Calculated properties

Compound  Space group  Case  Theory  Result  experiment
RuAgPt₂  P3m1, #156  -  DFT-PBEsol  min. optical phonon freq. at Γ (imag. as negative) 43.27 cm⁻¹; basal-plane resistivity due to electron-phonon scattering at room temperature 21.52 μΩ·cm; c-axis ρe-ph at room temperature 34.08 μΩ·cm; electron-phonon mass enhancement parameter λ 0.576; electronic mean free path at room temperature 3.882 nm  -
β-Sn  I41/amd  at 1.5 GPa  GFN1-xTB (tight binding)  min. optical phonon freq. at Γ (imag. as negative) -55.62 cm⁻¹  -
cubic potassium bismuthide  Fm3̄m, #225  -  DFT-PBEsol  min. optical phonon freq. at Γ (imag. as negative) 54.00 cm⁻¹  -
SbGa₃P₄  I4̄2m, #121  -  PET-OMat-S (machine-learned potential)  min. optical phonon freq. at Γ (imag. as negative) 73.97 cm⁻¹  -
InBP2  P-4m2  -  DFT (LDA)  min. optical phonon freq. at Γ (imag. as negative) 118.6 cm⁻¹  -
tetragonal BaO2  I4/mmm  -2.4% biaxial strain in the (001) plane  DFT-PBEsol  min. optical phonon freq. at Γ (imag. as negative) 166.1 cm⁻¹; κl,avg (300 K) 6.847 W/(m K); κL perpendicular to c at room temperature 7.744 W/(m K); c-axis phonon thermal conductivity κph at room temperature 5.054 W/(m K); average lattice thermal conductivity of the isotopically pure crystal at room temperature 6.877 W/(m K)  -
zinc-blende AlAs  F-43m  +4.5% uniaxial strain along [001], other dimensions held  DFT-PBE  min. optical phonon freq. at Γ (imag. as negative) 328.2 cm⁻¹  -
CdPbSe₂  P4̄m2, #115  -  PET-MAD-S 1.6 (machine-learned potential)  min. optical phonon freq. at Γ (imag. as negative) 24.77 cm⁻¹  -
AlB2-type niobium diboride  P6/mmm, #191  +1% uniaxial deformation along [112̄0]  DFT (r2SCAN)  min. optical phonon freq. at Γ (imag. as negative) 413.9 cm⁻¹; electron-phonon mass enhancement parameter λ 0.820; electronic mean free path at room temperature 6.692 nm  unstrained NbB2 (P6/mmm): electron–phonon coupling constant 0.36 (polycrystal, by McMillan's formula, McMillan formula from calorimetric Tc and Debye temperature)
MoRuRhAl  P4mm, #99  -  DFT-PBEsol  min. optical phonon freq. at Γ (imag. as negative) 142.6 cm⁻¹  -
2H-silicon carbide  P6₃mc, #186  (101̄0) in-plane biaxial strain of -1.5%  EDIP (force field)  min. optical phonon freq. at Γ (imag. as negative) 313.4 cm⁻¹  -
WMoO₆  P4mm, #99  +1.5% (001) biaxial strain, out-of-plane dimension fixed  PET-MAD-S 1.6 (machine-learned potential)  min. optical phonon freq. at Γ (imag. as negative) -241.1 cm⁻¹  -
α-titanium  -  (0001) in-plane biaxial strain of +0.8%  MEAM (force field)  min. optical phonon freq. at Γ (imag. as negative) 172.6 cm⁻¹  -
VRuSi  F4̄3m, #216  -  DFT (r2SCAN)  min. optical phonon freq. at Γ (imag. as negative) 192.5 cm⁻¹  -
PbBr₂ (lead(II) bromide)  Fm3̄m, #225  -  DFT-PBEsol  min. optical phonon freq. at Γ (imag. as negative) 56.62 cm⁻¹  -
PbGaSnH  P3m1, #156  -  DFT-PBEsol  min. optical phonon freq. at Γ (imag. as negative) -44.84 cm⁻¹  -
Ba₂N (dibarium nitride)  R3̄m, #166  -  DFT-PBEsol  min. optical phonon freq. at Γ (imag. as negative) 60.75 cm⁻¹  -
BGaAl₂N₄  I4̄, #82  -  PET-OMat-S (machine-learned potential)  min. optical phonon freq. at Γ (imag. as negative) 274.6 cm⁻¹; κl,avg (300 K) 56.16 W/(m K); κL perpendicular to c at room temperature 59.81 W/(m K); c-axis phonon thermal conductivity κph at room temperature 48.86 W/(m K); average lattice thermal conductivity of the isotopically pure crystal at room temperature 59.46 W/(m K)  -
WMoGe₂Si₂  P4mm, #99  -  MACE-MPA-0 (machine-learned potential)  min. optical phonon freq. at Γ (imag. as negative) 112.1 cm⁻¹  -
fluorite-type lutetium dihydride  -  (001) in-plane biaxial strain of +1.5%  DFT-PBEsol  min. optical phonon freq. at Γ (imag. as negative) 974.0 cm⁻¹; basal-plane resistivity due to electron-phonon scattering at room temperature 12.08 μΩ·cm; c-axis ρe-ph at room temperature 12.49 μΩ·cm; electron-phonon mass enhancement parameter λ 0.275; electronic mean free path at room temperature 11.47 nm  unstrained LuH2 (cubic fluorite, Fm-3m): resistivity 9.3 μΩ cm (295 K, four-probe resistivity)
RuVN₂  P6̄m2, #187  -  DFT (r2SCAN)  min. optical phonon freq. at Γ (imag. as negative) -189.6 cm⁻¹  -
CoNiSi₄  P4/mmm, #123  -1% uniaxial deformation along [001]  DFT-PBE  min. optical phonon freq. at Γ (imag. as negative) 170.4 cm⁻¹  -
InGaNAs  Pmm2, #25  -  DFT-PBEsol  min. optical phonon freq. at Γ (imag. as negative) 77.31 cm⁻¹  -
wurtzite zinc selenide  -  at 2 GPa  DFT-PBEsol  min. optical phonon freq. at Γ (imag. as negative) 45.78 cm⁻¹; κl,avg (300 K) 16.76 W/(m K); κL perpendicular to c at room temperature 16.35 W/(m K); c-axis phonon thermal conductivity κph at room temperature 17.57 W/(m K); average lattice thermal conductivity of the isotopically pure crystal at room temperature 17.54 W/(m K)  ZnSe (F-43m) at ambient pressure: thermal conductivity 18 W/(m K) (300 K, CVD material), thermal conductivity 0.19 W/(cm K) (298 K), thermal conductivity 18 W/(m K) (polycrystal, CVD)
beta-GaS  P63/mmc  +1% biaxial strain in the (0001) plane  MACE-MPA-0+D3(BJ) (machine-learned potential)  min. optical phonon freq. at Γ (imag. as negative) 24.63 cm⁻¹  -
ZrMoN  P3m1, #156  -  MACE-MPA-0 (machine-learned potential)  min. optical phonon freq. at Γ (imag. as negative) 77.88 cm⁻¹  -
CoAgAl₂  Fm3̄m, #225  -  EAM (force field)  min. optical phonon freq. at Γ (imag. as negative) 115.1 cm⁻¹  -
rock-salt zirconium nitride  -  (001) in-plane biaxial strain of -3%  DFT-PBEsol  min. optical phonon freq. at Γ (imag. as negative) 466.1 cm⁻¹; basal-plane resistivity due to electron-phonon scattering at room temperature 8.449 μΩ·cm; c-axis ρe-ph at room temperature 13.27 μΩ·cm; electron-phonon mass enhancement parameter λ 0.673; electronic mean free path at room temperature 6.970 nm  unstrained ZrN (Fm-3m): resistivity 21.1 μΩ cm (298 K), electron–phonon coupling constant 0.6266 (by McMillan's formula); unstrained ZrN (fcc, Fm-3m): resistivity 21 μΩ cm
TaNb  P4/nmm, #129  -  PET-OMAD-S (machine-learned potential)  min. optical phonon freq. at Γ (imag. as negative) 97.08 cm⁻¹  -
half-Heusler LiInSn  F-43m  -  DFT-PBE  min. optical phonon freq. at Γ (imag. as negative) 144.2 cm⁻¹  -
Ga4TeSeS2  P3m1  -2% biaxial strain in the (0001) plane  PBE+D3(BJ)  min. optical phonon freq. at Γ (imag. as negative) 20.92 cm⁻¹  -
BN (boron nitride)  -  2D sheet  MACE-MPA-0 (machine-learned potential)  min. optical phonon freq. at Γ (imag. as negative) 540.4 cm⁻¹  -